First-principles data

[r²SCAN+rVV10] CaSr₂P₂ (space group Cmc2₁), at 600 kelvin: 50% quantile of the κ_L-weighted phonon frequency distribution for a 100 nm grain size = 45 cm^-1, 90% quantile of the κ_L-weighted phonon frequency distribution for a 100 nm grain size = 168 cm^-1
[r²SCAN + SOC] Mg₂Li₂Si₄O₁₁ (space group P-1): VB spin splitting = 0.00 meV, coefficient α of the SOC-induced valence-band spin splitting = 0.00 eV Å, conduction band spin-splitting energy = 0.00 meV, spin-splitting parameter α of the conduction band = 0.00 eV Å
[r²SCAN] SnC₉Si₂ (space group P-4m2), uniaxially strained by +2.4% along [110]: average strain perpendicular to the loading direction = -0.493 %
[r²SCAN] ZrOsGe (space group P-62m): incompressibility = 213 GPa
[HSE] Ta₂Zr₃Hf₂ZnO₁₆ (space group P1): computed minimum vertical gap between the valence and conduction bands = 4.82 eV
[DFT-LDA] WNbS₄ (space group P2/m): near-Fermi-level density of states (DOS, window half-width ≈ 0.4 eV) = 0.461 states/eV per atom
[r²SCAN shifted to the HSE06 gap] AmCs₅O₆ (space group C2/m): principal refractive index at 589 nm (19° from a) = 1.78, refractive index n_b at 589 nm = 1.80, n at 589 nm along the indicatrix axis 39° from the crystallographic c axis = 1.90
[r²SCAN+U] CoNi₂TeO₆ (space group R3): effective hole mass parallel to the ab plane = 4.4 m₀, hole mass parallel to the c-axis = 43 m₀
[GGA-PBEsol] LaTiTaO6 (space group P-31c): ΔH_f = -3.3 eV atom⁻¹
[r²SCAN+U] NiCu₂O₄ (space group Fdd2): θ_CW = -31 K
[r²SCAN+SOC] NiLaO₃ (space group R-3c), under biaxial strain of -1.5% in the (0001) plane: cell volume per atom = 11 Å3/atom [experimental value: unstrained NiLaO3 (R-3c): volume = 11.25 Å³/atom (diffraction)]
[r²SCAN] CuErAs₂ (space group P4/nmm): intraband plasma frequency = 5.43 eV, √⟨v_F²⟩ = 10.9 ×10⁵ m/s, bulk resistivity × electron mean free path = 20.2 ×10⁻¹⁶ Ω m², plasma frequency along the direction where it is lowest = 1.24 eV, Drude plasma energy (maximum over directions) = 6.59 eV, ρλ along the most favorable axis = 13.8 ×10⁻¹⁶ Ω m²